O1-nickel dioxide (space group P-3m1) / rVV10 / lowest optical-branch frequency at the BZ center (negative for an imaginary mode): 472.1 cm⁻¹
orthorhombic hafnium germanate (010) surface (space group Cmmm), 6.6 Å film / HSE06@PBE / calculated energy band gap: 3.9 eV
tetragonal Nb6VCr (space group I4/mmm) / r2SCAN / total magnetic moment per atom: 0.0 Bohr magnetons per atom
rhombohedral Co2Pt3O8 (space group R-3m) / r2SCAN+U / ρ: 9.10 g/cm³ / E_hull (compound itself excluded from the hull): 132 meV atom⁻¹
monoclinic SnGeS2Se2 (space group P21/m), 2D form, 3 layers / r2SCAN+rVV10 / cleaving energy: 0.3 J/m²
C6Br8O4 (space group P-1), at 3 GPa / HSE06+BSE / ground-state direct-exciton binding energy: 1.571 eV / spectral position of the lowest-energy bright exciton: 2.326 eV
U4Tc7Si6 (space group Im-3m) / r2SCAN / Drude plasma frequency: 2.27 eV / rms band velocity at the Fermi level: 2.77 ×10⁵ m/s / ρ·λ: 31.1 ×10⁻¹⁶ Ω m² / transport spin polarization: -59 %
Pb2SeS (space group P4/mmm), +3% shear strain between [001] and [110] / LDA / calculated energy band gap: 0.0 eV [experimental value: unstrained PbS0.5Se0.5 (alloy, Fm-3m): band gap 0.33 eV (300 K)]
monoclinic BaSr2Zn2 (space group C2/c) / r2SCAN / C46: -2.9 GPa
cubic Mg7In (space group Fm-3m) / r2SCAN / a: 8.958 Å / ρ: 2.633 g/cm³ / mean distance to the closest neighbouring atom: 3.167 Å
tetragonal Co4Ni (space group I4/m) / r2SCAN / 1D u_rms(Co) at 298 K: 0.070 Å / 1D u_rms(Ni) at 298 K: 0.070 Å
monoclinic AuSb3S (space group P21/m) / r2SCAN+rVV10 / ρλ along the worst axis: 133 ×10⁻¹⁶ Ω m²
monoclinic ordered Rb0.5Na0.5O3 (space group C2/m) / PBEsol / lowest optical-branch frequency at the BZ center (negative for an imaginary mode): -84.43 cm⁻¹
trigonal LiCaCrF6 (space group P312) / r2SCAN+U / hole effective mass m_h* in the (001) plane: 36 m_e / c-axis hole effective mass: 14 m_e
8H-silicon carbide, V_Si defect, site 2b at 1/3 2/3 0.12, in the growth that favours it most / r2SCAN with HSE06 band edges / formation energy in the +2 charge state with the Fermi level at the valence band maximum: 3.08 eV / formation energy in the +1 charge state with the Fermi level at the valence band maximum: 4.56 eV / formation energy in the 0 charge state with the Fermi level at the valence band maximum: 6.98 eV / formation energy in the -1 charge state with the Fermi level at the valence band maximum: 8.37 eV / formation energy in the -2 charge state with the Fermi level at the valence band maximum: 10.96 eV / formation energy in the -3 charge state with the Fermi level at the valence band maximum: 13.93 eV
tetragonal ScInGa2N4 (space group P4/mmm) / HSE06 / calculated energy band gap: 0.0 eV
monoclinic Mo4Pd3Pt5 (space group C2) / AM05 / mean density of states in a window of roughly ±0.4 eV centred on E_F: 0.631 states/eV per atom
orthorhombic potassium plumbate (space group Pnma) / r2SCAN / formation energy from the elements: -1.4 eV atom⁻¹
magnesium metasilicate post-perovskite / r2SCAN+rVV10 / total magnetic moment per atom: 0.0 Bohr magnetons per atom
ScZrN (space group P-6m2), -1.5% biaxial strain in the (11-20) plane / PBEsol (remark: without LO-TO splitting) / highest optical phonon frequency at Γ: 574 cm⁻¹
Al(OH)2I·2H2O (space group C2/c) / r2SCAN+rVV10 shifted to the HSE06 gap / refractive index for 589 nm light polarised parallel to the b-axis: 1.66 / refractive index at 4° from [001] at a wavelength of 589 nm: 1.66 / refractive index at 589 nm nearly parallel to a*: 1.72
V2(HPO4)3(PO4) (space group P1) / r2SCAN+U / electron effective mass at 3° from the a axis: 1.4 m_e / electron effective mass at 15° from [011]: 3.9 m_e / electron effective mass at 9° from [01−1]: 7.3 m_e
monoclinic BaH4I2O10·2H2O (space group C2/c) / r2SCAN / C46: 1.4 GPa
rhombohedral Nb2TaVC4 (space group R-3m) / MACE-MPA-0 (machine-learned potential) / formation energy from the elements: -0.5 eV atom⁻¹
hexagonal CaGaAsO (space group P63mc) / PBEsol / mean atomic volume: 19 Å³ per atom
tetragonal HfZr4Zn3 (space group P4/mmm) / r2SCAN (remark: doubtful: it relaxed to a cell whose proportions differ from the given one's by over 8%) / formation energy from the elements: -0.2 eV atom⁻¹
monoclinic CoPtCrO6 (space group C2/c) / r2SCAN+U / Co spin moment magnitude (with SOC): 2.93 μ_B / Pt spin moment magnitude (with SOC): 0.24 μ_B / Cr spin moment magnitude (with SOC): 1.83 μ_B / O spin moment magnitude (with SOC): 0.28 μ_B / net μ_spin (SOC): 2.93 μB per formula unit
monoclinic Au3Sn2Bi (space group P21/m) / r2SCAN / Au 5d partial density of states at the Fermi level per eV per Au atom: 0.10 / Sn 5s partial density of states at the Fermi level per eV per Sn atom: 0.089 / Sn 5p partial density of states at the Fermi level per eV per Sn atom: 0.50 / Bi 6s partial density of states at the Fermi level per eV per Bi atom: 0.020 / Bi 6p partial density of states at the Fermi level per eV per Bi atom: 0.70
monoclinic ordered In0.5Al0.5S (space group C2/m), at 300 K / r2SCAN+rVV10 / cutoff frequency for 50% of the phonon heat transport in 100 nm grains: 98 cm⁻¹ / cutoff frequency for 90% of the phonon heat transport in 100 nm grains: 324 cm⁻¹
epsilon-Cu3Sn (space group Cmcm) / r2SCAN / C44: 56.0 GPa / C55: 59.5 GPa / C66: 35.3 GPa
GeSb2Te4 (space group R3m), (0001) surface / HSE06, as a correction to r2SCAN+rVV10 (remark: from the mean of two unlike faces) / surface ionization energy (HSE06): 4.59 eV / EA (HSE06, most stable surface): 4.39 eV
monoclinic CsTlGeSeS2 (space group C2/m) / r2SCAN+rVV10 / hole effective mass along b: 0.56 m_e / effective mass of holes at 16° to the a-axis: 2.8 m_e / hole effective mass m_h* at 16° from the (001) normal: 7.0 m_e